[PET-OMAD-S (machine-learned potential)] Rb2Ag2ZrSe4 (C222), pressurized to 4 GPa: volume per atom = 25.6 Å^3/atom
[PET-MAD-S 1.6 (machine-learned potential)] tolovkite (IrSbS): volume per atom = 18.8 Å^3/atom; vs experiment: IrSbS (Pca21): volume 18.23 Å³/atom (diffraction)
[HSE06+SOC] In2Se2S (I41md), free holes: Seebeck coefficient at 300 K and a carrier concentration of 1e+18 cm⁻³ = 491 uV/K, Seebeck coefficient at 300 K and a carrier concentration of 1e+19 cm⁻³ = 302 uV/K, Seebeck coefficient at 300 K and a carrier concentration of 1e+20 cm⁻³ = 159 uV/K, Seebeck coefficient at 300 K and a carrier concentration of 1e+21 cm⁻³ = 73 uV/K
[PBEsol+DMFT] CuFeS2 (I-4): largest lasting magnetic moment of any d shell in the paramagnetic regime = 2.247 μB, maximum equal-time d-shell moment = 2.678 μB
[r²SCAN+U] Na2Mn(SO4)2·2H2O (P21/c): slope of Eg versus pressure = 5.6 meV/GPa, calculated change in band gap per unit volumetric strain = -0.25 eV, calculated logarithmic volume derivative of the minimum direct bandgap = -0.23 eV, logarithmic derivative of the magnetic moment with respect to volume = 0.01, modulus of hydrostatic compression = 44.4 GPa
[DFT (r2SCAN)] PtGe2 (P-1) (remark: metallic, and in good metals electrons carry most of the heat): K/μ = 2.42, longitudinal wave velocity = 4.05 km/s, transverse sound velocity = 2.09 km/s, average acoustic velocity = 2.34 km/s, Debye temperature = 266 K, minimum lattice contribution to the thermal conductivity = 0.67 W m-1 K-1
[r²SCAN+U] TlPb2PuCl8 (P2/m): net magnetization = 0.42 μ_B/atom
[DFT (r2SCAN)] Sc2Zr5O13 (R3) (remark: signs depend on the cell's orientation): ionic Pockels coefficient r13 = 0.84 pm/V, ionic Pockels coefficient r33 = 0.40 pm/V, ionic Pockels coefficient r51 = 0.14 pm/V, ionic Pockels coefficient r22 = -0.11 pm/V, ionic Pockels coefficient r11 = -0.11 pm/V, ionic Pockels coefficient r41 = 0.03 pm/V
[Boltzmann equation in r²SCAN+rVV10] ordered MgSe0.5S0.5 (P-4m2): Wigner coherence term as a fraction of the total lattice thermal conductivity at 300 K (r2SCAN, Boltzmann transport) = 0.39 %, anisotropy factor κ_lat(max)/κ_lat(min) at T = 300 K from the BTE with the r2SCAN meta-GGA = 1.28, minimum over directions of the lattice thermal conductivity κl at 300 K from r2SCAN Boltzmann transport = 16.52 W m-1 K-1, mean relative spectral width of the phonon modes at 300 K from Boltzmann transport theory at the r²SCAN level = 0.73 %, direction-averaged lattice thermal conductivity κL at 300 K from dispersion-corrected r2SCAN = 19.6 W m-1 K-1
[DFT (r2SCAN)] CsRbThBaS4 (P2/m), on the lattice of CsRbThPbS4 (remark: without LO-TO splitting): top zone-centre optical mode = 292 cm⁻¹
[DFT (r2SCAN)] Y2Cu2Sn (Immm): magnetic polarization J = 0.091 T, spin polarization of the density of states at the Fermi level = 12 %
[r²SCAN+U] Ni2Mn3O8 (Pmn21): conduction-band effective mass = 1.60 m₀
[DFT (r2SCAN)] La2Pt4BiSb3 (P-4m2): real part of the dielectric constant at a wavelength of 633 nm = 0.90, optical dielectric constant (imaginary part, 633 nm) = 18
[DFT (r2SCAN)] ScGeNbO6 (P42nm): maximum squared thickness-shear coupling factor = 3.7 %, maximum effective transverse piezoelectric stress constant of a clamped thin film = 1.17 C/m2, highest figure of merit for piezoelectric energy harvesting = 5.2 GPa
[DFT (r2SCAN)] MgZrZn10 (Pmmm): formation energy from the elements = -0.14 eV/atom
[DFT (r2SCAN)] LaYPd2 (Amm2): reflectance at 450 nm = 43 %, reflectance at 550 nm = 49 %, reflectance at 633 nm = 51 %, reflectance at 650 nm = 50 %
[DFT (r2SCAN)] Zr4AlC2 (Cmcm): Drude plasma energy ħΩ_p = 3.37 eV, Fermi-surface rms average of vF = 4.06 ×10⁵ m/s, λ × ρ0 = 18.2 ×10⁻¹⁶ Ω m², smallest intraband plasma frequency = 2.60 eV, maximum Drude plasma frequency = 4.39 eV, best-axis ρλ = 11.3 ×10⁻¹⁶ Ω m²
[DFT (r2SCAN)] YPt3Ga2 (P63/mmc): orbital-resolved DOS at EF for Y 4d (eV⁻¹ per Y atom) = 0.42, orbital-resolved DOS at EF for Pt 5d (eV⁻¹ per Pt atom) = 0.24, orbital-resolved DOS at EF for Ga 4s (eV⁻¹ per Ga atom) = 0.053, orbital-resolved DOS at EF for Ga 4p (eV⁻¹ per Ga atom) = 0.23
[DFT (r2SCAN)] Ti2Ge (P63/mmc): incompressibility = 137 GPa
[hybrid DFT (HSE06)] chalcopyrite CuGaSe2(101) slab (I-42d), Cu-terminated, with Se and Cu beneath, from the bulk band edges: conduction band minimum below the vacuum level = 4.19 eV; vs experiment: CuGaSe2 (I-42d): surface electron affinity 4 eV
[r²SCAN+rVV10 with HSE06 band edges] trigonal Si3N4 (10-10)/orthorhombic perovskite YScO3 (001) heterostructure: Ev(Si3N4) - Ev(YScO3) = 1.83 eV, Ec(Si3N4) - Ec(YScO3) = 1.67 eV
[DFT (r2SCAN)] Rh2PtCu3 (Amm2), strained +6.75% in shear between [100] and [010]: mean nearest-neighbour (NN) spacing = 2.565 Å, shortest Pt–neighbor distance in the first coordination shell = 2.589 Å, maximum first-shell bond length around platinum = 2.770 Å
[r²SCAN+rVV10] Tl3CdBr2Cl3(110) slab (C2/m): surface formation energy = 0.32 J/m2
[r²SCAN+rVV10] Fr2PCl7 (Fm-3m): average volume of francium atoms by Bader partitioning = 42.2 Å^3, average volume of phosphorus atoms by Bader partitioning = 8.0 Å^3, average volume of chlorine atoms by Bader partitioning = 28.2 Å^3